Mg5ZnGa2 (P63/mmc) by r2SCAN → energy above hull 52 meV/atom, cohesive energy 2.06 eV/atom, states at Fermi level 0.27 per eV per atom, unenhanced Sommerfeld coefficient 5.04 mJ/(mol K²), density 3.34 g/cm³
CaY2Au3In3 (Amm2) by r2SCAN → energy above hull 7 meV/atom, cohesive energy 3.91 eV/atom, states at Fermi level 0.46 per eV per atom, unenhanced Sommerfeld coefficient 9.72 mJ/(mol K²), density 9.25 g/cm³, formation energy with spin-orbit coupling -0.850 eV/atom
V6Cr5Al (Immm) by r2SCAN → energy above hull 66 meV/atom, cohesive energy 4.11 eV/atom, states at Fermi level 0.90 per eV per atom, unenhanced Sommerfeld coefficient 25.6 mJ/(mol K²), density 6.35 g/cm³
La2Ni4Ga3Ge (P-4m2) by r2SCAN → energy above hull 24 meV/atom, cohesive energy 4.48 eV/atom, states at Fermi level 0.66 per eV per atom, unenhanced Sommerfeld coefficient 15.5 mJ/(mol K²), density 7.63 g/cm³
Co2SnP (Pmmn) by r2SCAN → energy above hull 45 meV/atom, cohesive energy 4.32 eV/atom, states at Fermi level 0.42 per eV per atom, unenhanced Sommerfeld coefficient 4.00 mJ/(mol K²), density 8.06 g/cm³, formation energy with spin-orbit coupling -0.296 eV/atom
Ti5ZnSn3 (P63/mcm) by r2SCAN → energy above hull 0.0 meV/atom, cohesive energy 4.28 eV/atom, states at Fermi level 0.61 per eV per atom, unenhanced Sommerfeld coefficient 12.96 mJ/(mol K²), density 6.77 g/cm³, formation energy with spin-orbit coupling -0.425 eV/atom
YRhBi2 (P4/nmm) by r²SCAN+rVV10 → energy above hull 54 meV/atom, cohesive energy 4.45 eV/atom, states at Fermi level 0.50 per eV per atom, unenhanced Sommerfeld coefficient 4.76 mJ/(mol K²), density 10.4 g/cm³, formation energy with spin-orbit coupling -0.602 eV/atom
Ba6BiSe2I3 (C2/m) by r²SCAN+rVV10 → energy above hull 1 meV/atom, cohesive energy 4.01 eV/atom, states at Fermi level 0.37 per eV per atom, unenhanced Sommerfeld coefficient 10.4 mJ/(mol K²), density 5.33 g/cm³, formation energy with spin-orbit coupling -1.865 eV/atom
Yb2Pd2In (P4/mbm) by r2SCAN → energy above hull 3 meV/atom, cohesive energy 3.76 eV/atom, states at Fermi level 0.82 per eV per atom, unenhanced Sommerfeld coefficient 9.65 mJ/(mol K²), density 10.27 g/cm³, formation energy with spin-orbit coupling -0.851 eV/atom
CsCl-type HfPd by r2SCAN → energy above hull 87 meV/atom, cohesive energy 5.83 eV/atom, states at Fermi level 0.83 per eV per atom, unenhanced Sommerfeld coefficient 3.90 mJ/(mol K²), density 13.06 g/cm³, formation energy with spin-orbit coupling -0.600 eV/atom; vs measured: HfPd (Cmcm): formation enthalpy = -134.8 kJ/mol, or -0.6986 eV/atom (high-temperature mixing calorimetry at 1400 K)
Ti3Zn (Pm-3n) by r2SCAN → energy above hull 10 meV/atom, cohesive energy 4.01 eV/atom, states at Fermi level 0.94 per eV per atom, unenhanced Sommerfeld coefficient 8.84 mJ/(mol K²), density 5.43 g/cm³
MgHf4In5 (P4/mmm) by r2SCAN → energy above hull 35 meV/atom, cohesive energy 4.14 eV/atom, states at Fermi level 0.46 per eV per atom, unenhanced Sommerfeld coefficient 10.9 mJ/(mol K²), density 10.12 g/cm³, formation energy with spin-orbit coupling -0.222 eV/atom
Sc2Ni2Ge (Immm) by r2SCAN → energy above hull 47 meV/atom, cohesive energy 4.91 eV/atom, states at Fermi level 0.70 per eV per atom, unenhanced Sommerfeld coefficient 8.25 mJ/(mol K²), density 5.94 g/cm³
Ni4B3 (C2/c) by r2SCAN → energy above hull 0.0 meV/atom, cohesive energy 5.59 eV/atom, states at Fermi level 0.39 per eV per atom, unenhanced Sommerfeld coefficient 6.44 mJ/(mol K²), density 7.60 g/cm³; vs measured: density = 7.43 g/cm³ (monoclinic, theoretical density from lattice)
Li3Ni(PO4)2 (C2/m) by r²SCAN+U → energy above hull 75 meV/atom, states at Fermi level 0.19 per eV per atom, unenhanced Sommerfeld coefficient 6.3 mJ/(mol K²), density 3.37 g/cm³
YRuIn (P-62m) by r2SCAN → energy above hull 67 meV/atom, cohesive energy 4.67 eV/atom, states at Fermi level 0.84 per eV per atom, unenhanced Sommerfeld coefficient 5.91 mJ/(mol K²), density 8.00 g/cm³
Ni4Cu3 (I4/mmm) by r2SCAN → energy above hull 36 meV/atom, cohesive energy 4.29 eV/atom, states at Fermi level 0.68 per eV per atom, unenhanced Sommerfeld coefficient 11.20 mJ/(mol K²), density 9.26 g/cm³
TiPdCuGa (F-43m) by r2SCAN → energy above hull 24 meV/atom, cohesive energy 4.36 eV/atom, states at Fermi level 0.43 per eV per atom, unenhanced Sommerfeld coefficient 4.00 mJ/(mol K²), density 8.43 g/cm³
ZrTiNb (C2/m) by r2SCAN → energy above hull 90 meV/atom, cohesive energy 5.51 eV/atom, states at Fermi level 1.13 per eV per atom, unenhanced Sommerfeld coefficient 8.01 mJ/(mol K²), density 6.56 g/cm³
Mg4RhPt2 (R-3m) by r2SCAN → energy above hull 53 meV/atom, cohesive energy 4.06 eV/atom, states at Fermi level 0.28 per eV per atom, unenhanced Sommerfeld coefficient 4.62 mJ/(mol K²), density 8.16 g/cm³, formation energy with spin-orbit coupling -0.658 eV/atom
Pd8Ga2S (C2/m) by r2SCAN → energy above hull 34 meV/atom, cohesive energy 4.19 eV/atom, states at Fermi level 0.39 per eV per atom, unenhanced Sommerfeld coefficient 10.0 mJ/(mol K²), density 10.34 g/cm³
FePd5Zn2 (Pbam) by r2SCAN → energy above hull 24 meV/atom, cohesive energy 3.88 eV/atom, states at Fermi level 0.37 per eV per atom, unenhanced Sommerfeld coefficient 6.96 mJ/(mol K²), density 10.44 g/cm³
BaPa2F11 (Ibam) by r2SCAN → energy above hull 24 meV/atom, cohesive energy 5.88 eV/atom, states at Fermi level 0.56 per eV per atom, unenhanced Sommerfeld coefficient 18.5 mJ/(mol K²), density 4.75 g/cm³, formation energy with spin-orbit coupling -4.150 eV/atom
Ta4WRh (P4/mmm) by r2SCAN → energy above hull 39 meV/atom, cohesive energy 7.78 eV/atom, states at Fermi level 0.60 per eV per atom, unenhanced Sommerfeld coefficient 8.52 mJ/(mol K²), density 16.57 g/cm³, formation energy with spin-orbit coupling -0.243 eV/atom
CrPt6Sn (P4/mmm) by r2SCAN → energy above hull 22 meV/atom, cohesive energy 5.45 eV/atom, states at Fermi level 1.06 per eV per atom, unenhanced Sommerfeld coefficient 20.08 mJ/(mol K²), density 17.87 g/cm³, formation energy with spin-orbit coupling -0.316 eV/atom
La2GaSi2 (C2/m) by r2SCAN → energy above hull 36 meV/atom, cohesive energy 4.78 eV/atom, states at Fermi level 0.30 per eV per atom, unenhanced Sommerfeld coefficient 3.55 mJ/(mol K²), density 5.51 g/cm³
Ca3Zn2Si4 (C2/m) by r2SCAN → energy above hull 6 meV/atom, cohesive energy 3.61 eV/atom, states at Fermi level 0.23 per eV per atom, unenhanced Sommerfeld coefficient 4.95 mJ/(mol K²), density 3.21 g/cm³
Hf6VZn5 (Cmmm) by r2SCAN → energy above hull 15 meV/atom, cohesive energy 4.38 eV/atom, states at Fermi level 0.48 per eV per atom, unenhanced Sommerfeld coefficient 13.7 mJ/(mol K²), density 11.23 g/cm³, formation energy with spin-orbit coupling -0.201 eV/atom
Sc6NiPt5 (Cmmm) by r2SCAN → energy above hull 9 meV/atom, cohesive energy 5.94 eV/atom, states at Fermi level 0.56 per eV per atom, unenhanced Sommerfeld coefficient 15.8 mJ/(mol K²), density 10.37 g/cm³, formation energy with spin-orbit coupling -1.152 eV/atom
La3Cu2In7 (Cmmm) by r2SCAN → energy above hull 28 meV/atom, cohesive energy 3.54 eV/atom, states at Fermi level 0.54 per eV per atom, unenhanced Sommerfeld coefficient 15.1 mJ/(mol K²), density 7.35 g/cm³
Co3Te8 (R-3) by r2SCAN → energy above hull 39 meV/atom, cohesive energy 3.04 eV/atom, states at Fermi level 0.18 per eV per atom, unenhanced Sommerfeld coefficient 4.7 mJ/(mol K²), density 7.69 g/cm³, formation energy with spin-orbit coupling -0.092 eV/atom
V4W3Rh (Pmmm) by r2SCAN → energy above hull 51 meV/atom, cohesive energy 6.18 eV/atom, states at Fermi level 0.63 per eV per atom, unenhanced Sommerfeld coefficient 11.92 mJ/(mol K²), density 12.55 g/cm³, formation energy with spin-orbit coupling -0.169 eV/atom